{"formula": "Ca2MnWO6", "sg": "P21/c", "xc": "PET-OMat-S (machine-learned potential)", "mean atomic volume [Å^3/atom]": 12.6}
{"formula": "FrAmNb2O7", "sg": "Pmc21", "xc": "r2SCAN meta-GGA", "mean atomic volume [Å^3/atom]": 15.5}
{"formula": "SrBa3S4", "sg": "R-3m", "xc": "r2SCAN meta-GGA", "mean atomic volume [Å^3/atom]": 31.7}
{"formula": "ordered Al₃Mo₀.₅W₀.₅Co₂", "sg": "No. 139", "xc": "HSE06 hybrid DFT", "remark": "doubtful", "mean atomic volume [Å^3/atom]": 12.7}
{"formula": "Ti-Al compound Ti₃Al", "sg": "No. 194", "case": "biaxially strained by -0.5% in the (112̄0) plane", "xc": "r2SCAN+D3(BJ)-ATM", "mean atomic volume [Å^3/atom]": 16.2, "experiment": "unstrained Ti3Al (P63/mmc): volume = 16.72 Å³/atom (300 K, diffraction)"}
{"formula": "Mg-Ni-Ga compound Mg₂NiGa₂", "sg": "No. 12", "xc": "r2SCAN meta-GGA", "mean atomic volume [Å^3/atom]": 17.0}
{"formula": "lanthanum nickel aluminum sulfide (La₃NiAlS₇)", "sg": "No. 173", "xc": "r2SCAN meta-GGA", "mean atomic volume [Å^3/atom]": 22.7}
{"formula": "tantalum cobalt silicide (Ta₄CoSi)", "sg": "No. 97", "xc": "r2SCAN meta-GGA", "mean atomic volume [Å^3/atom]": 15.7}
{"formula": "thallium terbium selenide (TlTbSe₂)", "sg": "No. 166", "xc": "r2SCAN+rVV10", "mean atomic volume [Å^3/atom]": 28.6}
{"formula": "sodium gold cobalt oxide (Na₂AuCoO₄)", "sg": "No. 8", "case": "biaxially strained by +1.5% in the (100) plane", "xc": "HSE12s", "mean atomic volume [Å^3/atom]": 14.5}
{"formula": "ZnAl2S4", "sg": "Fd-3m", "xc": "r2SCAN meta-GGA", "mean atomic volume [Å^3/atom]": 17.9, "experiment": "volume = 17.88 Å³/atom (diffraction)"}
{"formula": "silver nickel iodide (AgNi₂I₆)", "sg": "No. 162", "xc": "r2SCAN+U+rVV10", "mean atomic volume [Å^3/atom]": 30.7}
{"formula": "Sr-Ni-Al compound SrNi₂Al", "sg": "No. 166", "xc": "PET-OMat-S (machine-learned potential)", "mean atomic volume [Å^3/atom]": 19.9}
{"formula": "NaGaGeSe3S", "sg": "P1", "xc": "PET-OMAD-S (machine-learned potential)", "mean atomic volume [Å^3/atom]": 26.5}
{"formula": "ZrTi2Ni4As4", "sg": "Pm", "xc": "r2SCAN meta-GGA", "mean atomic volume [Å^3/atom]": 15.0}
{"formula": "SnPtS2TeSe", "sg": "C2/m", "xc": "rVV10", "mean atomic volume [Å^3/atom]": 24.6}
{"formula": "CaSb2Te4", "sg": "R-3m", "xc": "r2SCAN+rVV10", "mean atomic volume [Å^3/atom]": 32.9}
{"formula": "SrB₅O₇F₃", "sg": "No. 36", "xc": "r2SCAN meta-GGA", "mean atomic volume [Å^3/atom]": 11.0}
{"formula": "palladium antimonide (Pd₄Sb)", "sg": "No. 65", "xc": "r2SCAN meta-GGA", "mean atomic volume [Å^3/atom]": 17.4}
{"formula": "barium manganese copper arsenide (BaMnCuAs₂)", "sg": "No. 119", "xc": "r2SCAN meta-GGA", "mean atomic volume [Å^3/atom]": 22.1}
{"formula": "Sr-Ni-Pd-In compound Sr₂NiPdIn₄", "sg": "No. 38", "xc": "r2SCAN meta-GGA", "mean atomic volume [Å^3/atom]": 24.1}
{"formula": "Te₃SeO₈", "sg": "No. 5", "xc": "r2SCAN meta-GGA", "mean atomic volume [Å^3/atom]": 14.7, "experiment": "Te3SeO8 (P-1): volume = 14.64 Å³/atom (diffraction)"}
{"formula": "BaBiPO₆", "sg": "No. 149", "xc": "DFT (PBEsol)", "mean atomic volume [Å^3/atom]": 14.5}
{"formula": "Ag-Pd-Al compound Ag₂PdAl", "sg": "No. 10", "xc": "r2SCAN meta-GGA", "mean atomic volume [Å^3/atom]": 15.8}
{"formula": "YPd5S", "sg": "P4/mmm", "xc": "r2SCAN meta-GGA", "mean atomic volume [Å^3/atom]": 16.6}
{"formula": "Mg8Rh2Pt", "sg": "C2/m", "xc": "r2SCAN meta-GGA", "mean atomic volume [Å^3/atom]": 17.4}
{"formula": "In2GaAlSbAs2P", "sg": "Cm", "xc": "vdW-DF", "mean atomic volume [Å^3/atom]": 29.1}
{"formula": "C₁₀H₁₇N₃O₅S", "sg": "No. 4", "xc": "r2SCAN+rVV10", "mean atomic volume [Å^3/atom]": 8.6}
{"formula": "V2Mn3Co", "sg": "R-3m", "xc": "DFT (PBEsol)", "mean atomic volume [Å^3/atom]": 11.3}
{"formula": "C12H8N4S4Zn", "sg": "C2/c", "xc": "r2SCAN+rVV10", "mean atomic volume [Å^3/atom]": 13.6}
{"formula": "Ir-Pt compound Ir₂Pt₇", "sg": "No. 162", "xc": "DFT (PBEsol)", "mean atomic volume [Å^3/atom]": 14.8}
{"formula": "Ti-Al compound TiAl₂", "sg": "No. 141", "xc": "DFT (PBEsol)", "mean atomic volume [Å^3/atom]": 15.6, "experiment": "TiAl2 (Cmmm): volume = 16.09 Å³/atom (diffraction)"}